Simulation summary

Crystal	Symmetry	System	Theory	Result	experiment
half-Heusler RuZrSb	-	-	DFT-PBEsol	elastic stiffness constant C44 43.99 GPa; ν_VRH 0.352; longitudinal sound velocity vl (polycrystalline) 5.068 km s⁻¹; isotropic aggregate VS 2.424 km s⁻¹; elastic-constant Debye temperature TD 296.2 K	-
tetragonal Nb2Si2CN	#99	-	PET-MAD-S 1.6 (machine-learned potential)	elastic stiffness constant C44 64.88 GPa; ν_VRH 0.312; longitudinal sound velocity vl (polycrystalline) 7.400 km s⁻¹; isotropic aggregate VS 3.869 km s⁻¹; elastic-constant Debye temperature TD 569.4 K	-
cubic AlLi	#227	same cell size and shape as LiZn	optB86b-vdW	elastic stiffness constant C44 73.72 GPa; ν_VRH 0.242; longitudinal sound velocity vl (polycrystalline) 8.280 km s⁻¹; isotropic aggregate VS 4.829 km s⁻¹; elastic-constant Debye temperature TD 655.7 K	-
cubic ReO3	-	at p = 5 GPa	DFT-PBEsol	elastic stiffness constant C44 66.40 GPa; ν_VRH 0.294; longitudinal sound velocity vl (polycrystalline) 7.890 km s⁻¹; isotropic aggregate VS 4.260 km s⁻¹; elastic-constant Debye temperature TD 600.2 K	ReO3 (ReO3 type, Pm-3m) at ambient pressure: C44 = 68 GPa (single crystal, 303 K, free vibration resonance); ReO3 (cubic, Pm-3m) at ambient pressure: Poisson's ratio = 0.212 (300 K, Hill average from single-crystal elastic constants, ultrasonic pulse), Debye temperature = 576.1 K (single crystal, 293 K, from elastic constants, from Hill average of single-crystal elastic constants, resonance)
ZrTiO4	I41/amd	-	PET-OMAD-S (machine-learned potential)	elastic stiffness constant C44 32.57 GPa; ν_VRH 0.371; longitudinal sound velocity vl (polycrystalline) 7.610 km s⁻¹; isotropic aggregate VS 3.449 km s⁻¹; elastic-constant Debye temperature TD 503.3 K	-
trigonal SnCdSeTe	#156	-	PET-OMAD-S (machine-learned potential)	elastic stiffness constant C44 12.19 GPa; ν_VRH 0.405	-
YVO4	I41/amd	-	PET-OMAD-S (machine-learned potential)	elastic stiffness constant C44 43.22 GPa; max. Γ phonon freq. (computed cell) 888.7 1/cm; ν_VRH 0.335; longitudinal sound velocity vl (polycrystalline) 6.814 km s⁻¹; isotropic aggregate VS 3.397 km s⁻¹; elastic-constant Debye temperature TD 480.9 K	C44 = 48.2 GPa (zircon, 300 K, ultrasonic); YVO4 (I41/amd): Poisson's ratio = 0.33 (single crystal, Nd-doped)
trigonal ScInN2	#156	-	PET-OMAD-S (machine-learned potential)	elastic stiffness constant C44 43.89 GPa; ν_VRH 0.349; longitudinal sound velocity vl (polycrystalline) 6.185 km s⁻¹; isotropic aggregate VS 2.979 km s⁻¹; elastic-constant Debye temperature TD 406.4 K	-
tetragonal Mo2Ti	#139	-	PET-MAD-S 1.6 (machine-learned potential)	elastic stiffness constant C44 63.31 GPa; ν_VRH 0.303; longitudinal sound velocity vl (polycrystalline) 5.588 km s⁻¹; isotropic aggregate VS 2.972 km s⁻¹; elastic-constant Debye temperature TD 392.6 K	-
trigonal TaNbN2	#164	-	MACE-MPA-0 (machine-learned potential)	elastic stiffness constant C44 143.9 GPa; ν_VRH 0.315; longitudinal sound velocity vl (polycrystalline) 7.319 km s⁻¹; isotropic aggregate VS 3.801 km s⁻¹; elastic-constant Debye temperature TD 571.2 K	-
VMoC	P3m1	-	PET-OMat-S (machine-learned potential)	elastic stiffness constant C44 84.05 GPa; ν_VRH 0.288; longitudinal sound velocity vl (polycrystalline) 7.214 km s⁻¹; isotropic aggregate VS 3.934 km s⁻¹; elastic-constant Debye temperature TD 574.3 K	-
rhombohedral YKTe2	#166	-	PET-OMAD-S (machine-learned potential)	elastic stiffness constant C44 19.92 GPa; ν_VRH 0.245; longitudinal sound velocity vl (polycrystalline) 3.370 km s⁻¹; isotropic aggregate VS 1.959 km s⁻¹; elastic-constant Debye temperature TD 199.4 K	-